Chlorine has a first ionization energy of 1251 kJ/mol.

The first ionization energy of silver is 731 kJ/mol.